Computed values

## Ni3In with Sb on 2 of 6 In sites
r2SCAN meta-GGA results
volume change vs. the unreacted elements: -15.71 %
enthalpy of formation from the elements: -0.0802 eV/atom
energy relative to competing phases: 0.0364 eV/atom

## MoCuAl2 (space group Cmmm)
r2SCAN meta-GGA results
E_above_hull: 126 meV per atom
cohesive energy per atom: 4.36 eV atom⁻¹
DOS at the Fermi level: 0.36 per eV per atom
bare Sommerfeld coefficient: 3.36 mJ/(mol K²)
crystal density: 6.21 g/cm^3

## Sc2Ru (space group I4/mcm)
r2SCAN+DMFT at 600 K with a fixed double counting results
magnetic-ion contribution to the states at the poorer edge of the DMFT gap (0 if there is no gap or a wide band sets it): 0.00 %
electronic heat capacity coefficient by DMFT: 4.17 mJ/(mol K²)

## GaS (space group P-6m2)
r2SCAN+rVV10 results
Cv (T = 50 K): 11.4 J/(mol K)
Cv (T = 100 K): 24.6 J/(mol K)
Cv (T = 200 K): 39.4 J/(mol K)
Cv (T = 298 K): 44.6 J/(mol K)
Cv (T = 600 K): 48.4 J/(mol K)
Cv (T = 1000 K): 49.4 J/(mol K)
measured: GaS (P63/mmc): heat capacity 10.998 cal/(mol K) (298 K)

## RuFeIr6 (space group P4/mmm)
PBEsol+DMFT results
electronic specific-heat coefficient γ: 29.536 mJ/(mol K²)

## Ca5Y (space group P4/mmm)
r2SCAN meta-GGA results
E_above_hull: 52 meV per atom
cohesive energy per atom: 2.37 eV atom⁻¹
DOS at the Fermi level: 1.09 per eV per atom
bare Sommerfeld coefficient: 15.42 mJ/(mol K²)
crystal density: 1.95 g/cm^3

## VTaS4 (space group P2/c)
PBEsol+DMFT results
electronic specific-heat coefficient γ: 12.594 mJ/(mol K²)

## WSi (space group P213)
GGA-PBEsol results
average linear thermal expansion coefficient at 300 K: 6.303 10⁻⁶/K
heat-capacity-weighted average of the mode Grüneisen parameters at 300 K: 1.818
constant-pressure heat capacity (Cp) at 300 K: 45.36 J/(mol K)
entropy at 298.15 K: 55.60 J/(mol K)

## Sn3As2P (space group I4/mmm)
r2SCAN meta-GGA results
E_above_hull: 40 meV per atom
cohesive energy per atom: 3.18 eV atom⁻¹
DOS at the Fermi level: 0.31 per eV per atom
bare Sommerfeld coefficient: 4.44 mJ/(mol K²)
crystal density: 6.45 g/cm^3
SOC-corrected formation energy: -0.023 eV atom⁻¹

## Sc4ZrN4 (space group I4/m)
r2SCAN, quasi-harmonic to first order, at constant pressure, with the electrons' part, if any results
CP (r²SCAN, T = 300 K): 180.9 J/(mol K)

## Co5Al (space group P-62m), at p = 2 GPa
PBEsol+DMFT results
electronic specific-heat coefficient γ: 60.24 mJ/(mol K²)

## Ag5Br6 (space group C2/m)
r2SCAN+rVV10 results
E_above_hull: 0.0 meV per atom
cohesive energy per atom: 2.67 eV atom⁻¹
DOS at the Fermi level: 0.37 per eV per atom
bare Sommerfeld coefficient: 9.6 mJ/(mol K²)
crystal density: 6.26 g/cm^3

## perovskite CaCrO3
r2SCAN+U, quasi-harmonic to first order, at constant pressure, with the electrons' part, if any results
heat capacity at constant pressure at 300 K (r2SCAN+U): 98.0 J/(mol K)

## Ta2NbS6 (space group P-31m)
PBEsol+DMFT results
electronic specific-heat coefficient γ: 11.961 mJ/(mol K²)

## TaNiB (space group Cmcm), at p = 2 GPa
PBEsol+DMFT results
electronic specific-heat coefficient γ: 3.006 mJ/(mol K²)

## Nb3Mo3AlSn (space group R3)
r2SCAN meta-GGA results
E_above_hull: 32 meV per atom
cohesive energy per atom: 5.59 eV atom⁻¹
DOS at the Fermi level: 0.50 per eV per atom
bare Sommerfeld coefficient: 9.36 mJ/(mol K²)
crystal density: 8.75 g/cm^3
SOC-corrected formation energy: -0.211 eV atom⁻¹

## SrNi2As2 (space group I4/mmm), +3% biaxial strain in the (100) plane
PBEsol+DMFT results
electronic specific-heat coefficient γ: 8.085 mJ/(mol K²)
measured: SrNi2As2 (I4/mmm): Sommerfeld coefficient 8.7 mJ/(mol K²) (from 0.7 to 3 K, from the heat capacity, on a single crystal)

## YPd (space group Pnma)
r2SCAN meta-GGA results
E_above_hull: 0.0 meV per atom
cohesive energy per atom: 5.03 eV atom⁻¹
DOS at the Fermi level: 0.66 per eV per atom
bare Sommerfeld coefficient: 3.08 mJ/(mol K²)
crystal density: 7.29 g/cm^3

## Mg7In (space group Fm-3m)
r2SCAN meta-GGA results
minimum optical phonon frequency ω_min at the Γ point (imaginary modes negative): 93.39 cm⁻¹
average linear thermal expansion coefficient at 300 K: 21.70 10⁻⁶/K
heat-capacity-weighted average of the mode Grüneisen parameters at 300 K: 1.548
constant-pressure heat capacity (Cp) at 300 K: 196.32 J/(mol K)
entropy at 298.15 K: 267.20 J/(mol K)

## Mg2Ge2As3P (space group C2)
r2SCAN meta-GGA results
Cv (T = 50 K): 48.8 J/(mol K)
Cv (T = 100 K): 105.6 J/(mol K)
Cv (T = 200 K): 163.2 J/(mol K)
Cv (T = 298 K): 180.8 J/(mol K)
Cv (T = 600 K): 194.4 J/(mol K)
Cv (T = 1000 K): 197.6 J/(mol K)

## Ni3Sb2 (space group Ibam)
PBEsol+DMFT results
electronic specific-heat coefficient γ: 6.785 mJ/(mol K²)

## Ti2GeSi3 (space group P4/mmm), on the lattice of W2GeSi3
PBEsol+DMFT results
electronic specific-heat coefficient γ: 11.700 mJ/(mol K²)

## Y3S2 (space group R-3c)
r2SCAN meta-GGA results
E_above_hull: 69 meV per atom
cohesive energy per atom: 5.41 eV atom⁻¹
DOS at the Fermi level: 0.51 per eV per atom
bare Sommerfeld coefficient: 6.00 mJ/(mol K²)
crystal density: 4.46 g/cm^3

## InGeTe3 (space group P21/m)
r2SCAN+rVV10 results
E_above_hull: 109 meV per atom
cohesive energy per atom: 3.00 eV atom⁻¹
DOS at the Fermi level: 0.30 per eV per atom
bare Sommerfeld coefficient: 3.50 mJ/(mol K²)
crystal density: 6.13 g/cm^3
SOC-corrected formation energy: -0.157 eV atom⁻¹